crystal & symmetry & system & method & result & measured \\
\hline
TaGeC2 & No. 160 & - & DFT (PBEsol) & orientation-averaged ρλ product 15.81 10⁻¹⁶ Ω m²; basal-plane resistivity scaling figure of merit (ρ0λ) 18.77 10⁻¹⁶ Ω m²; ρλ along the c-axis 12.02 10⁻¹⁶ Ω m²; Poisson's ratio from the Hill-averaged bulk and shear moduli 0.297; polycrystalline longitudinal sound velocity 5.781 km/s; transverse sound velocity vt of the polycrystalline aggregate 3.104 km/s & - \\
dhcp La & - & - & DFT (PBEsol) & orientation-averaged ρλ product 11.47 10⁻¹⁶ Ω m²; basal-plane resistivity scaling figure of merit (ρ0λ) 12.02 10⁻¹⁶ Ω m²; ρλ along the c-axis 10.52 10⁻¹⁶ Ω m²; Poisson's ratio from the Hill-averaged bulk and shear moduli 0.208; polycrystalline longitudinal sound velocity 2.780 km/s; transverse sound velocity vt of the polycrystalline aggregate 1.688 km/s & Poisson's ratio = 0.28 (polycrystal, 295 K), longitudinal speed of sound = 2770 m/s (hexagonal, 293 K), transverse speed of sound = 1540 m/s (α) \\
Ir3Ni & No. 123 & - & DFT (r2SCAN) & orientation-averaged ρλ product 4.936 10⁻¹⁶ Ω m²; basal-plane resistivity scaling figure of merit (ρ0λ) 4.668 10⁻¹⁶ Ω m²; ρλ along the c-axis 5.575 10⁻¹⁶ Ω m²; Poisson's ratio from the Hill-averaged bulk and shear moduli 0.257; polycrystalline longitudinal sound velocity 5.467 km/s; transverse sound velocity vt of the polycrystalline aggregate 3.127 km/s & - \\
AlCuCoNb & No. 99 & - & DFT (PBEsol) & orientation-averaged ρλ product 11.37 10⁻¹⁶ Ω m²; basal-plane resistivity scaling figure of merit (ρ0λ) 8.806 10⁻¹⁶ Ω m²; ρλ along the c-axis 27.25 10⁻¹⁶ Ω m²; Poisson's ratio from the Hill-averaged bulk and shear moduli 0.295; polycrystalline longitudinal sound velocity 6.184 km/s; transverse sound velocity vt of the polycrystalline aggregate 3.336 km/s & - \\
HfMoSi & P3m1 & - & DFT (r2SCAN) & orientation-averaged ρλ product 14.76 10⁻¹⁶ Ω m²; basal-plane resistivity scaling figure of merit (ρ0λ) 11.83 10⁻¹⁶ Ω m²; ρλ along the c-axis 29.28 10⁻¹⁶ Ω m²; Poisson's ratio from the Hill-averaged bulk and shear moduli 0.372; polycrystalline longitudinal sound velocity 4.689 km/s; transverse sound velocity vt of the polycrystalline aggregate 2.115 km/s & - \\
SnAgPdSb & No. 156 & - & DFT (PBEsol) & orientation-averaged ρλ product 11.72 10⁻¹⁶ Ω m²; basal-plane resistivity scaling figure of merit (ρ0λ) 10.16 10⁻¹⁶ Ω m²; ρλ along the c-axis 16.89 10⁻¹⁶ Ω m²; Poisson's ratio from the Hill-averaged bulk and shear moduli 0.366; polycrystalline longitudinal sound velocity 3.754 km/s; transverse sound velocity vt of the polycrystalline aggregate 1.723 km/s & - \\
TaHfC2 & P-3m1 & - & DFT (PBEsol) & orientation-averaged ρλ product 12.65 10⁻¹⁶ Ω m²; basal-plane resistivity scaling figure of merit (ρ0λ) 12.30 10⁻¹⁶ Ω m²; ρλ along the c-axis 13.41 10⁻¹⁶ Ω m²; Poisson's ratio from the Hill-averaged bulk and shear moduli 0.237; polycrystalline longitudinal sound velocity 6.144 km/s; transverse sound velocity vt of the polycrystalline aggregate 3.608 km/s & - \\
WTaGe & No. 156 & - & DFT (r2SCAN) & orientation-averaged ρλ product 14.62 10⁻¹⁶ Ω m²; basal-plane resistivity scaling figure of merit (ρ0λ) 17.00 10⁻¹⁶ Ω m²; ρλ along the c-axis 11.42 10⁻¹⁶ Ω m²; Poisson's ratio from the Hill-averaged bulk and shear moduli 0.335; polycrystalline longitudinal sound velocity 4.378 km/s; transverse sound velocity vt of the polycrystalline aggregate 2.180 km/s & - \\
GaAgRuTi & No. 119 & on the lattice of TiRuAgAl & DFT (PBEsol) & orientation-averaged ρλ product 11.38 10⁻¹⁶ Ω m²; basal-plane resistivity scaling figure of merit (ρ0λ) 9.798 10⁻¹⁶ Ω m²; ρλ along the c-axis 16.81 10⁻¹⁶ Ω m²; Poisson's ratio from the Hill-averaged bulk and shear moduli 0.429 & - \\
δ′-NbN & P63/mmc & - & DFT (PBEsol) & orientation-averaged ρλ product 20.70 10⁻¹⁶ Ω m²; basal-plane resistivity scaling figure of merit (ρ0λ) 24.11 10⁻¹⁶ Ω m²; ρλ along the c-axis 16.15 10⁻¹⁶ Ω m²; Poisson's ratio from the Hill-averaged bulk and shear moduli 0.243; polycrystalline longitudinal sound velocity 8.575 km/s; transverse sound velocity vt of the polycrystalline aggregate 4.998 km/s & NbN (hexagonal epsilon-NbN, P63/mmc): Poisson's ratio = 0.272 (ceramic, 300 K, ultrasonic interferometry), longitudinal speed of sound = 8.77 km/s (ceramic, 300 K, ultrasonic interferometry), transverse speed of sound = 4.91 km/s (ceramic, 300 K, ultrasonic interferometry) \\
WMoC & P3m1 & - & DFT (PBEsol) & orientation-averaged ρλ product 7.729 10⁻¹⁶ Ω m²; basal-plane resistivity scaling figure of merit (ρ0λ) 8.783 10⁻¹⁶ Ω m²; ρλ along the c-axis 6.233 10⁻¹⁶ Ω m²; Poisson's ratio from the Hill-averaged bulk and shear moduli 0.278; polycrystalline longitudinal sound velocity 6.367 km/s; transverse sound velocity vt of the polycrystalline aggregate 3.531 km/s & - \\